Simulation summary

| Formula | Space group | Case | Functional | Result | expt. |
|---|---|---|---|---|---|
| Ca(OH)F | P213 | gap: HSE06, wavelength: 193, thickness: 500 | r²SCAN | calculated Kane parameter E_p for the transition across the lowest direct bandgap 4.09 eV | - |
| LiCrF5 | C2/c | - | r²SCAN+U | formation energy per atom -2.82 eV/atom | - |
| K2PdI4 | P4/mmm | - | r²SCAN+rVV10 | total magnetic moment per atom 0.00 μB/atom | - |
| SrCaPt2 | Cmcm | - | GGA-PBE | volume 25.1 Å³/atom | - |
| Li2EuIrIn2 | Cmcm | - | r²SCAN | crystal density 6.87 g cm⁻³; energy relative to the most stable decomposition products 140 meV per atom; cohesive energy E_c 3.22 eV/atom; electronic DOS g(E_F) 0.58 per eV per atom | - |
| calcite-type scandium borate | - | at 4.5 GPa | PET-MAD-S 1.6 (machine-learned potential) | average lattice thermal conductivity at 300 K 17.38 W m⁻¹ K⁻¹; κ_L (⊥ c, 300 K) 17.04 W m⁻¹ K⁻¹; c-axis lattice thermal conductivity at 300 K 18.05 W m⁻¹ K⁻¹; average lattice thermal conductivity of the isotopically pure crystal at 300 K 17.54 W m⁻¹ K⁻¹ | ScBO3 (R-3c) at ambient pressure: thermal conductivity 23 W/(m K) (along c, 300 K, absolute steady-state longitudinal heat flow) |
| Ti2MoGa | Fm-3m | - | PBEsol with the coupling to phonons | electronic specific heat coefficient γ 8.37 mJ/(mol K²) | - |
| KTaMoO6 | R3m | - | DFT-LDA | calculated band gap 1.40 eV | - |
| Y3MnNi8 | R-3m | - | r²SCAN, from the Fermi surface | direction-averaged plasma frequency 2.60 eV | - |
| Cd2ZnSeTe2 | I-4m2 | - | r²SCAN | electron effective mass m* 0.10 m0 | - |
| Na4FeO3 | Cc | - | r²SCAN | largest altermagnetic splitting between spin-up and spin-down bands 0.23 eV; mean altermagnetic spin-splitting energy ⟨ΔE⟩ 0.038 eV; E(lowest non-altermagnetic order) − E(lowest altermagnetic order) -0.1 meV per magnetic atom | - |
| Mg2SnGeO6 | R3 | - | r²SCAN | calculated band gap 3.33 eV | - |